Computed values

Compound & Symmetry & Case & Functional & Remark & Result & measured \\
\hline
n = 2 Ruddlesden–Popper Sr3Ti2O7 & - & - & hybrid DFT (HSE06) & - & computed bandgap 3.44 eV & band gap = 3.2 eV (layered perovskite) \\
1T-stannic selenide & P-3m1 & electrons & r²SCAN with spin–orbit coupling & The undoped crystal's own electrons and holes change the coefficient by 10 μV/K or more up to 10¹⁹ per cm³ at 900 K, and the second set's often at heavier doping and lower temperature too. Those values hang on the gap, and on giving electrons and holes the same relaxation time. r2SCAN usually makes a gap too narrow. HSE06 gives these bands a gap of 1.21 eV & thermopower at room temperature for a doping level of 1e+18 cm⁻³ -527 μV/K; thermopower at room temperature for a doping level of 1e+19 cm⁻³ -331 μV/K; thermopower at room temperature for a doping level of 1e+20 cm⁻³ -151 μV/K; thermopower at room temperature for a doping level of 1e+21 cm⁻³ -36 μV/K & - \\
hexagonal Hf3FeGa3Ge2 & P-62m & - & r²SCAN with spin–orbit coupling & - & magneto-crystalline anisotropy energy density K_MCA 0.34 MJ/m³; magnetocrystalline anisotropy (MCA) 0.31 meV per magnetic atom & - \\
tetragonal Mg12AuIn3 & P4/mmm & - & DFT (r2SCAN) & - & optical reflectivity R at 450 nm 80 %; optical reflectivity R at 550 nm 82 %; optical reflectivity R at 633 nm 85 %; optical reflectivity R at 650 nm 86 % & - \\
orthorhombic TaVW6 & Cmmm & - & DFT (LDA) & doubtful: it includes the strain energy of another functional's geometry & enthalpy of formation -0.06 eV atom⁻¹ & - \\
orthorhombic osmium diantimonide (OsSb2) & Pnnm & - & r²SCAN+rVV10 & - & enthalpy of formation -0.06 eV atom⁻¹ & formation enthalpy = -22.2 kJ/mol (powder, high-temperature direct synthesis calorimetry) \\
orthorhombic iron mononitride (FeN) & Pmmn & - & r²SCAN shifted to the HSE06 gap & - & n(0) 3.54; optical dielectric constant 12.5; 589 nm refractive index 5.16; long-wavelength birefringence 0.535; birefringence at 589 nm 1.483; direct optical absorption onset E_onset at 1 μm⁻¹ 2.04 eV & - \\
tetragonal VCuSb & P4/nmm & - & DFT (r2SCAN) & - & cell volume per atom 16.7 Å³/atom & - \\